First-principles data

crystal, symmetry, system, theory, volume [Å³ per atom], observed
FeNi4Al5, P4/mmm, -, r²SCAN, 11.9, -
Al4As2Se3, Pnma, -, r²SCAN+rVV10, 23.1, -
intermetallic Sr2ZnGa3, Cm, -, r²SCAN, 23.4, -
thallium nickel osmium oxide (TlNiOs2O8), P-3, -, r²SCAN+U, 15.5, -
Li2Ta2SeS3, P3m1, +1.5% uniaxial strain along [1-100], GGA-PBEsol, 15.9, -
potassium indium neptunium oxide (K3InNp2O9), P-3m1, -, r²SCAN+U, 14.8, -
yttrium hafnium nitride (Y2HfN3), C2/m, -, r²SCAN, 13.4, -
silver bismuth oxide (Ag3BiO4), P-43m, -, AM05, 17.2, -
iron silicide (Fe4Si7), P-4c2, -, r²SCAN, 11.7, -
MgLa4Al, P4/mmm, -, GGA-PBEsol, 29.9, -
La3Ta0.5Sb0.5O7, Cmcm, configurationally random alloy, r²SCAN, 15.0, -
La2CdSi, Fm-3m, -, r²SCAN, 27.6, -
barium zirconium phosphide (BaZrP2), R-3m, -, SCAN+rVV10, 24.7, -
Ga2Al2BP5, R3m, -, PET-OMat-S+D3(BJ) (machine-learned potential), 18.4, -
PbBa2GeO6, P4/mmm, -, LDA, 13.9, -
cesium sulfide (Cs2S3), Cmc21, -, HSE06+D3, 32.2, volume = 34.21 Å³/atom (diffraction)
zirconium cobalt boride (ZrCo3B), Pm-3m, -, r²SCAN, 11.5, -
TiIn3N4, Pm, -, GGA-PBEsol, 14.8, -
cesium thallium yttrium sulfide (CsTlY2S4), P-6m2, -, r²SCAN+rVV10, 27.1, -
FeSn4, P4/mcc, +1% biaxial strain in the (001) plane, GGA-PBEsol, 22.2, -
Ag2HgGeSe3S, P1, -, r²SCAN+rVV10, 24.6, -
ordered Hf1.5Zr0.5Si, Fmm2, -, r²SCAN, 18.8, -
NaInSe2, R-3m, -, GGA-PBEsol, 23.8, volume = 23.79 Å³/atom (diffraction)
intermetallic MgIn2, I4/mmm, -, mBEEF, 23.6, -